r²SCAN+U gives CoAg4F7 (P-1) an elastic constant (C45) of -0.5 GPa, an elastic constant (C46) of -0.7 GPa and an elastic constant (C56) of -0.1 GPa.

r2SCAN gives Nb3Se5 (P1) an elastic constant (C45) of -1.0 GPa, an elastic constant (C46) of -0.5 GPa and an elastic constant (C56) of 5.4 GPa.

r²SCAN+rVV10 gives barium titanium selenide (BaTiSe3) (C2221) (remark: elastically unstable) an elastic constant (C11) of 80.3 GPa, an elastic constant (C12) of 32.3 GPa, an elastic constant (C13) of 20.1 GPa, an elastic constant (C22) of 84.6 GPa, an elastic constant (C23) of 19.7 GPa and an elastic constant (C33) of 106 GPa.

r2SCAN gives ternary skutterudite Ge3Ir2S3 an elastic constant (C11) of 246 GPa, an elastic constant (C12) of 73.7 GPa, an elastic constant (C13) of 79.6 GPa, an elastic constant (C33) of 249 GPa, an elastic constant (C44) of 91.4 GPa and an elastic constant (C14) of 7.0 GPa.

r2SCAN predicts that Ca2MgIn (Fm-3m) has an elastic constant (C11) of 45.1 GPa, an elastic constant (C12) of 26.9 GPa and an elastic constant (C44) of 38.8 GPa.

r2SCAN gives CuYOS (Pmmn) an elastic constant (C44) of 2.1 GPa, an elastic constant (C55) of 44.9 GPa and an elastic constant (C66) of 46.3 GPa.

r2SCAN gives MgZn2S3 (Imm2) an elastic constant (C44) of 41.1 GPa, an elastic constant (C55) of 40.3 GPa and an elastic constant (C66) of 16.7 GPa.

r²SCAN+rVV10 gives C5H4O2N2 (P21/m) an elastic constant (C46) of 0.1 GPa.

r2SCAN gives Pd4TiZrHfAs4 (Pm) an elastic constant (C44) of 58.2 GPa, an elastic constant (C55) of 52.9 GPa, an elastic constant (C66) of 69.0 GPa, an elastic constant (C15) of 4.3 GPa, an elastic constant (C25) of -1.7 GPa and an elastic constant (C35) of 5.9 GPa.

r²SCAN+rVV10 predicts that GaSr3O (Pm-3m) has an elastic constant (C11) of 78.6 GPa, an elastic constant (C12) of 28.4 GPa and an elastic constant (C44) of 34.9 GPa.

r²SCAN+U gives lithium manganese silicate (Li2MnSiO4) (Pmn21) an elastic constant (C11) of 206 GPa, an elastic constant (C12) of 78.4 GPa, an elastic constant (C13) of 74.2 GPa, an elastic constant (C22) of 132 GPa, an elastic constant (C23) of 43.7 GPa and an elastic constant (C33) of 156 GPa.

r²SCAN+U predicts that CoSrTeO6 (C2) has an elastic constant (C11) of 243 GPa, an elastic constant (C12) of 103 GPa, an elastic constant (C13) of 59.5 GPa, an elastic constant (C22) of 236 GPa, an elastic constant (C23) of 59.0 GPa and an elastic constant (C33) of 130 GPa.

r2SCAN predicts that Be2GeSiP4 (I-4) has an elastic constant (C16) of 0.3 GPa.

r2SCAN gives Pd3CrLa2As4 (P-4m2) an elastic constant (C11) of 150 GPa, an elastic constant (C12) of 75.2 GPa, an elastic constant (C13) of 91.6 GPa, an elastic constant (C33) of 148 GPa, an elastic constant (C44) of 45.0 GPa and an elastic constant (C66) of 28.3 GPa.

r2SCAN predicts that AlLiK2H6 (R-3m) has an elastic constant (C11) of 63.8 GPa, an elastic constant (C12) of 14.9 GPa, an elastic constant (C13) of 6.2 GPa, an elastic constant (C33) of 74.2 GPa, an elastic constant (C44) of 20.6 GPa and an elastic constant (C14) of 0.7 GPa.

r2SCAN predicts that TiCuBaS3 (Cmcm) has an elastic constant (C44) of 28.4 GPa, an elastic constant (C55) of 42.6 GPa and an elastic constant (C66) of 50.3 GPa.

r²SCAN+U gives VNaH3BP2O10 (C2/c) an elastic constant (C44) of 64.4 GPa, an elastic constant (C55) of 36.3 GPa, an elastic constant (C66) of 45.3 GPa, an elastic constant (C15) of 2.2 GPa, an elastic constant (C25) of -22.4 GPa and an elastic constant (C35) of -21.3 GPa.

r2SCAN predicts that BaHf2F10 (C2/c) has an elastic constant (C11) of 56.1 GPa, an elastic constant (C12) of 27.7 GPa, an elastic constant (C13) of 44.5 GPa, an elastic constant (C22) of 59.4 GPa, an elastic constant (C23) of 29.1 GPa and an elastic constant (C33) of 63.3 GPa.

r2SCAN gives Ti3ZrCa4Ge4O20 (P-1) an elastic constant (C24) of -7.9 GPa, an elastic constant (C25) of -15.9 GPa, an elastic constant (C26) of 6.9 GPa, an elastic constant (C34) of -23.5 GPa, an elastic constant (C35) of 15.4 GPa and an elastic constant (C36) of -16.1 GPa.

r²SCAN+rVV10 gives Nb3Br8 (P-3m1) an elastic constant (C11) of 105 GPa, an elastic constant (C12) of 28.2 GPa, an elastic constant (C13) of 9.9 GPa, an elastic constant (C33) of 33.9 GPa, an elastic constant (C44) of 7.6 GPa and an elastic constant (C14) of -1.6 GPa.

r2SCAN predicts that Zr3ScY2N6 (C2/m) has an elastic constant (C44) of 166 GPa, an elastic constant (C55) of 165 GPa, an elastic constant (C66) of 159 GPa, an elastic constant (C15) of -14.2 GPa, an elastic constant (C25) of 12.7 GPa and an elastic constant (C35) of 0.7 GPa.

r²SCAN+rVV10 predicts that C8H6N6O5 (P-1) has an elastic constant (C45) of 1.5 GPa, an elastic constant (C46) of 0.9 GPa and an elastic constant (C56) of 2.5 GPa.

r2SCAN predicts that Pt3Si (C2/m) has an elastic constant (C11) of 320 GPa, an elastic constant (C12) of 190 GPa, an elastic constant (C13) of 201 GPa, an elastic constant (C22) of 292 GPa, an elastic constant (C23) of 160 GPa and an elastic constant (C33) of 277 GPa.

r2SCAN gives CuRh3Sr2 (R-3m) an elastic constant (C11) of 172 GPa, an elastic constant (C12) of 89.1 GPa, an elastic constant (C13) of 61.7 GPa, an elastic constant (C33) of 142 GPa, an elastic constant (C44) of 33.5 GPa and an elastic constant (C14) of 4.2 GPa.

r²SCAN+rVV10 predicts that Ba6Te2Se3S (C2/m) has an elastic constant (C44) of 37.6 GPa, an elastic constant (C55) of 18.3 GPa, an elastic constant (C66) of 15.9 GPa, an elastic constant (C15) of 9.8 GPa, an elastic constant (C25) of -5.4 GPa and an elastic constant (C35) of -4.7 GPa.

r²SCAN+rVV10 gives NiKPS4 (P42/mnm) an elastic constant (C11) of 38.9 GPa, an elastic constant (C12) of 33.6 GPa, an elastic constant (C13) of 9.3 GPa, an elastic constant (C33) of 24.2 GPa, an elastic constant (C44) of 4.0 GPa and an elastic constant (C66) of 29.3 GPa.

r2SCAN predicts that ReBa2NaN4 (P21/m) has an elastic constant (C46) of -4.4 GPa.

r2SCAN predicts that dhcp praseodymium (P63/mmc) has an elastic constant (C11) of 54.3 GPa, an elastic constant (C12) of 24.6 GPa, an elastic constant (C13) of 16.1 GPa, an elastic constant (C33) of 61.0 GPa and an elastic constant (C44) of 14.3 GPa. In experiments on it, the C11 is 49.4 GPa (single crystal), the C12 is 22.95 GPa (α, double close-packed hexagonal, 300 K), the C13 is 14.3 GPa (α, double close-packed hexagonal, 300 K), the C33 is 57.4 GPa (295 K, measured values compiled by Hearmon) and the C44 is 13.6 GPa (hexagonal, single crystal, 298 K).

r²SCAN+rVV10 predicts that AuSr8As5 (I-4) has an elastic constant (C16) of -2.9 GPa.

r2SCAN predicts that Pt3Cu3Ga2 (Pmmm) has an elastic constant (C44) of 77.2 GPa, an elastic constant (C55) of 73.9 GPa and an elastic constant (C66) of 104 GPa.

r2SCAN predicts that Y4AsP2Se (P2/m) has an elastic constant (C44) of 74.2 GPa, an elastic constant (C55) of 74.5 GPa, an elastic constant (C66) of 60.9 GPa, an elastic constant (C15) of -20.4 GPa, an elastic constant (C25) of 19.5 GPa and an elastic constant (C35) of -0.6 GPa.

r2SCAN gives Sr4Pd2Ag5 (P2/m) an elastic constant (C46) of 1.1 GPa.